Simulation summary

Q: What does r2SCAN give for Ti2FeCu (P4/mmm)?
A: The E_hull is 30 meV per atom, the E_coh is 4.64 eV per atom, the total DOS at the Fermi energy is 0.78 per eV per atom, the unenhanced Sommerfeld coefficient γ is 7.32 mJ/(mol K²) and the theoretical density is 6.43 g/cm3.

Q: What does r2SCAN give for TiSbTe (Immm)?
A: The E_hull is 38 meV per atom, the E_coh is 3.75 eV per atom, the total DOS at the Fermi energy is 0.15 per eV per atom, the unenhanced Sommerfeld coefficient γ is 1.05 mJ/(mol K²), the theoretical density is 7.05 g/cm3 and the SOC-corrected formation energy is -0.582 eV per atom.

In experiments on VN (Fm-3m), the linear thermal expansion coefficient is 8.1 10⁻⁶/K (294 to 1366 K, approximate), the heat capacity is 9.08 cal/(mol K) (298.15 K, low-temperature calorimetry) and the standard entropy is 37.28 J/(mol K) (298 K).
Q: What does PET-OMAD-S (machine-learned potential) give for WC-type vanadium mononitride (VN)?
A: The isotropically averaged linear thermal expansion coefficient (TEC) at 300 K is 5.612 ×10⁻⁶ K⁻¹, the Grüneisen coefficient at a temperature of 300 K is 1.548, the isobaric heat capacity C_p at T = 300 K is 33.70 J/(mol K) and the third-law entropy at 298.15 K is 21.96 J/(mol K).

Q: What does PBEsol+DMFT give for LaRh₂B₂O (I4/mmm) (+4.5% [110]/[001] shear strain)?
A: The Sommerfeld parameter γ is 5.064 mJ/(mol K²).

Q: What does PBEsol give for MgS₂ (Pnnm)?
A: The lowest optical-branch frequency at the BZ center (negative for an imaginary mode) is 76.76 1/cm, the mean clamped-ion dielectric constant is 5.683, the isotropically averaged linear thermal expansion coefficient (TEC) at 300 K is 9.521 ×10⁻⁶ K⁻¹, the Grüneisen coefficient at a temperature of 300 K is 0.947, the isobaric heat capacity C_p at T = 300 K is 66.39 J/(mol K) and the third-law entropy at 298.15 K is 76.86 J/(mol K).

Q: What does PBEsol+DMFT give for the YRh₄Ge₂ (001) surface (P4₂/mnm) (t_film = 3.8 Å)?
A: The Sommerfeld parameter γ is 10.395 mJ/(mol K²).

Q: What does r2SCAN give for Pt₂Ag₂B (P4/mbm)?
A: The E_hull is 0.0 meV per atom, the E_coh is 4.85 eV per atom, the total DOS at the Fermi energy is 0.13 per eV per atom, the unenhanced Sommerfeld coefficient γ is 1.55 mJ/(mol K²), the theoretical density is 13.37 g/cm3 and the SOC-corrected formation energy is -0.169 eV per atom.

Task: estimate the r2SCAN result for beta-zirconium monosilicide (ZrSi).
Answer: phonon entropy at 50 K 1.8 J/(mol K), phonon entropy at 100 K 10.4 J/(mol K), phonon entropy at 200 K 30.8 J/(mol K), phonon entropy at 298 K 47.2 J/(mol K), phonon entropy at 600 K 79.6 J/(mol K) and phonon entropy at 1000 K 104.4 J/(mol K)

Task: estimate the r2SCAN, harmonic, at constant volume result for YIn(PO₄)₂ (I4̄m2).
Answer: harmonic heat capacity C_V at 298 K (r2SCAN) 198 J/(mol K)

Q: What does r2SCAN give for Ta₂NbFe₈Ga (P3m1)?
A: The E_hull is 76 meV per atom, the E_coh is 5.26 eV per atom, the total DOS at the Fermi energy is 0.66 per eV per atom, the unenhanced Sommerfeld coefficient γ is 18.7 mJ/(mol K²), the theoretical density is 10.14 g/cm3 and the SOC-corrected formation energy is -0.052 eV per atom.

In the lab, Ti2GeC (P63/mmc) shows a band gap of 0 eV (a metal, no gap) and a Sommerfeld coefficient of 4.8 mJ/(mol K²) (MAX phase, low-temperature heat capacity).
Q: What does PBEsol+DMFT at 600 K with a fixed double counting, paramagnetic give for Ti₂GeC MAX phase?
A: The paramagnetic DMFT band gap is 0.0 eV, the DMFT mass renormalization is 1.13, the DMFT electronic specific heat coefficient per formula unit is 5.3 mJ/(mol K²), the largest DMFT instantaneous local moment m_inst along the spin quantisation axis is 1.57 μB and the largest screened local moment along one axis from paramagnetic DMFT is 0.05 μB.

Task: estimate the r2SCAN result for Ba7Pt(BO3)6 (R-3).
Answer: Cv (T = 50 K) 141 J/(mol K), Cv (T = 100 K) 291 J/(mol K), Cv (T = 200 K) 458 J/(mol K), Cv (T = 298 K) 554 J/(mol K), Cv (T = 600 K) 694 J/(mol K) and Cv (T = 1000 K) 755 J/(mol K)